Calculated properties

In the lab, YRu2Si2 (I4/mmm) shows a = 4.158, c = 9.546 Å (ThCr2Si2-type body-centered tetragonal, quoted experimental structure).
Q: What does DFT (PBEsol) give for YRu₂Si₂ [I4/mmm, #139]?
A: The mass density is 7.090 g/cc, the average nearest-neighbour interatomic distance is 2.515 Å, the lattice parameter a is 4.138 Å, the unit cell dimension c is 9.499 Å and the average of the 18 shortest interatomic distances from the Y site is 3.203 Å.

Task: estimate the r2SCAN meta-GGA result for Nb₄CP₃ [P6₃/mmc, #194].
Answer: G-modulus 139 GPa and E 341 GPa

Task: estimate the DFT (PBEsol) result for ordered Ga₀.₂Al₀.₈As [R3m, #160] (under uniaxial strain of +1.2% in the [0001] direction).
Answer: calculated minimum vertical band gap 1.187 eV

Q: What does r2SCAN meta-GGA give for TaNi₆In [P4/mmm, #123]?
A: The E_form is -0.24 eV atom⁻¹.

Task: estimate the r2SCAN meta-GGA result for SrNpN3 [Ibam].
Answer: E_form -1.16 eV atom⁻¹

Task: estimate the HSE06 hybrid DFT result for fcc scandium trihydride.
Answer: calculated energy band gap 0.00 eV

Task: estimate the r2SCAN meta-GGA result for OsBeSi [Fdd2, #43].
Answer: mass density 11.10 g/cc, formation energy ΔEcp relative to the most competing phases -121 meV atom⁻¹ and cohesion energy 6.04 eV atom⁻¹

Task: estimate the HSE06 hybrid DFT result for sodium dihydrogen phosphate (NaH₂PO₄) [Fdd2, #43].
Answer: calculated energy band gap 7.67 eV

Q: What does r2SCAN meta-GGA give for BaMg₂N₂ [P3̄m1, #164] (spin-restricted)?
A: The mass density is 4.52 g/cc and the cohesion energy is 3.75 eV atom⁻¹.

Q: What does r2SCAN, of the electrons alone give for delafossite CuRhO2 [R-3m]?
A: The refractive index n is 3.118 and the Δn is 0.273.

Task: estimate the DFT (PBEsol) result for LaAuGe [P6₃mc, #186].
Answer: E_form -0.90 eV atom⁻¹

Q: What does r2SCAN, from the Fermi surface give for CsNaCo₄As₄ [P4/mmm, #123]?
A: The average Drude plasma frequency is 3.09 eV.

Task: estimate the r2SCAN+rVV10 result for CsNaZnTe2 [C2/c].
Answer: E_form -0.96 eV atom⁻¹

In the lab, unstrained SiC (2H, P63mc) shows a band gap of 3.3 eV (indirect).
Task: estimate the DFT-LDA result for 2H-SiC [P63mc] (+1.2% uniaxial strain along [0001]).
Answer: calculated energy band gap 2.11 eV

Q: What does r2SCAN meta-GGA give for Rh₅Ir₄B [P6̄m2, #187]?
A: The E_form is -0.05 eV atom⁻¹.

Task: estimate the optB88-vdW result for Hf₂CuAl [Fm3̄m, #225] (remark: doubtful).
Answer: density of states within about 0.2 eV of the Fermi energy 0.386 states/eV per atom

Task: estimate the r2SCAN meta-GGA result for thorium disilicide (ThSi₂) [I4₁/amd, #141].
Answer: net spin moment 0.00 μB/atom

Q: What does r2SCAN+rVV10 give for Lu₃Ni₃Pb₂ [Cmcm, #63]?
A: The volume is 19.9 Å3/atom.

Task: estimate the revPBE result for 2H-Si₀.₅Ge₀.₅ ((0001) biaxial strain, ε = +3%).
Answer: minimum optical phonon frequency ω_min at the Γ point (imaginary modes negative) 63.43 cm-1

Task: estimate the r2SCAN+D4 result for LiSc(CN2)2 [P2/m].
Answer: lowest zone-centre optical mode frequency 155 cm-1 and highest phonon frequency at Γ with the non-analytical term correction 2265 cm-1

Task: estimate the r2SCAN meta-GGA result for Sc₂Mg₃Ni₂ [Cmmm, #65].
Answer: bulk modulus B0 59 GPa

Experiment gives YPd3 (Pm-3m) a volume of 16.74 Å³/atom (diffraction).
Task: estimate the DFT (PBE) result for L12 YPd₃.
Answer: volume 17.6 Å3/atom

Q: What does r2SCAN meta-GGA give for Rb7Mn2F11 [I4/mmm]?
A: The mass density is 3.94 g/cc, the formation energy ΔEcp relative to the most competing phases is 11 meV atom⁻¹ and the cohesion energy is 4.00 eV atom⁻¹.

Task: estimate the HSE06@PBE result for antiperovskite Na₃OCl ((001) biaxial strain, ε = +1.5%).
Answer: calculated minimum vertical band gap 3.630 eV